We ran DFT (r2SCAN) on C1 Co6 Zr2 [No. 225] and found that its real permittivity ε′ at 633 nm is 14 and its dielectric loss factor ε″ at 633 nm wavelength is 32.
We ran DFT (r2SCAN) on Ag1 Ir3 Y4 [No. 166] and found that its mean ε2 over 800–2500 nm (interband only, no Drude term) is 42.
When La2 Pt1 Rh1 Zn4 [No. 38] is calculated with DFT (r2SCAN), the mean ε2 over 800–2500 nm (interband only, no Drude term) is 29.
We ran DFT (r2SCAN) on SrFeZr2N4 [Cmcm] and found that its 3d-projected electron count per Fe site in the occupied bands is 6.2, its Fe 3d-band center vs. E_F (occupied states) is -4.02 eV, its 4d-projected electron count per Zr site in the occupied bands is 2.2, its Zr 4d-band center vs. E_F (occupied states) is -4.17 eV, its 2p-projected electron count per N site in the occupied bands is 4.3 and its N 2p-band center vs. E_F (occupied states) is -4.20 eV.
When Nb1 Ti2 Tl1 [No. 123] is calculated with DFT (r2SCAN), the shear modulus μ is 51 GPa and the E is 133 GPa.
When SrCa4O5 [R-3m] is calculated with r²SCAN+rVV10, the shear modulus μ is 78 GPa and the E is 190 GPa.
When Ba1 Cl4 La1 [No. 15] is calculated with r²SCAN+rVV10, the V_zz(Ba) is 5.83 ×10²¹ V/m², the asymmetry parameter η of the Ba EFG tensor is 0.32, the Ba quadrupolar coupling magnitude is 33.3 MHz, the highest Ba NQR frequency is 16.9 MHz, the V_zz(La) is -7.81 ×10²¹ V/m² and the asymmetry parameter η of the La EFG tensor is 0.25.
When Br substituting for O (next to 1 Fe) in K2NaFeO3 [Cmme] (1 in 12) is calculated with hybrid DFT (HSE06), the substitution energy E_sub is 1.19 eV.
When rhombohedral LaFeO3 [R-3c] (at 2.5 GPa) is calculated with DFT (PBEsol) (remark: doubtful), the mean atomic volume is 11.0 Å³ per atom. Measurements on LaFeO3 (Pnma) at ambient pressure find a volume of 12.14 Å³/atom (275 K, diffraction).
When Ag24CAs7HS31 [No. 8] is calculated with r²SCANh, the crystal density is 4.80 g cm⁻³ and the decomposition energy ΔE_d (compound minus competing phases) is 26 meV/atom.
We ran DFT (r2SCAN) on B10 N2 Ti7 [No. 187] and found that its mean atomic volume is 8.7 Å³ per atom.
When Ge2 Y1 [No. 141] is calculated with r²SCAN+SOC, the average DOS within approximately ±0.4 eV of the Fermi level is 0.340 states/eV per atom.
We ran DFT (r2SCAN) on the Br7 Ca2 Cs3 (001) surface [No. 139] and found that its surface energy per unit area is 0.09 J m⁻².
We ran r²SCAN+D3(BJ) on Au1 Cl1 Rb2 [No. 166] and found that its m_e* is 0.44 mₑ.
When Co1 Ir1 Rh2 [No. 47] is calculated with DFT (r2SCAN), the V_zz(Co) is 2.60 ×10²¹ V/m², the Co quadrupolar coupling magnitude is 26.4 MHz, the highest Co NQR frequency is 5.53 MHz, the V_zz(Rh) is -1.58 ×10²¹ V/m² and the asymmetry parameter η of the Rh EFG tensor is 0.16.
We ran DFT (r2SCAN) on Ba1 O4 P1 Rb1 [No. 62] and found that its P–O nearest-neighbor distance is 1.55 Å, its Ba–O nearest-neighbor distance is 2.74 Å and its Rb–O nearest-neighbor distance is 2.90 Å.
We ran r²SCAN+rVV10 on BaSn2Bi2 [R-3m] and found that its spectral reflectance R(λ) at 450 nm is 64 %, its spectral reflectance R(λ) at 550 nm is 62 %, its spectral reflectance R(λ) at 633 nm is 55 % and its spectral reflectance R(λ) at 650 nm is 55 %.
We ran r²SCAN+U with independent particles and r²SCAN+U's gap, where absorption reaches 1 per μm on Fe6O7 [P21/c] (gap: own, wavelength: 589, thickness: 30) (remark: 0.36 eV above the gap) and found that its absorption onset (α = 1 μm⁻¹) is 1.40 eV.
We ran r²SCAN+rVV10 on Au1 B1 S2 [No. 15] and found that its elastic stiffness C46 is -3.4 GPa.
When As4 Ga3 In2 N1 [No. 160] ((0001) biaxial strain, ε = +3%) is calculated with hybrid DFT (HSE06), the mean atomic volume is 23.4 Å³ per atom.
We ran B3LYP on Ba7 In1 O48 Ta16 [No. 8] and found that its mean atomic volume is 16.0 Å³ per atom.
When Au1 Ge1 [No. 194] is calculated with DFT (r2SCAN), the shear modulus μ is 19.7 GPa, the E is 55.3 GPa, the Poisson's ratio σ is 0.41, the crystal density is 11.4 g cm⁻³, the K is 98.6 GPa and the elastic anisotropy (universal index) is 1.3.
We ran hybrid DFT (HSE06) on Bi1 O8 Pa1 Si2 [No. 119] and found that its computed direct gap E_g^dir is 3.63 eV, its computed E_g (with SOC) is 3.31 eV and its computed spin-orbit-corrected direct band-gap energy is 3.38 eV.
We ran DFT (r2SCAN) on the Al1 As1 O1 V1 (110) surface [No. 129] (top layer a half layer of AlAs, then VO) and found that its direction-averaged surface stress (tensile positive) is 1.3 N/m.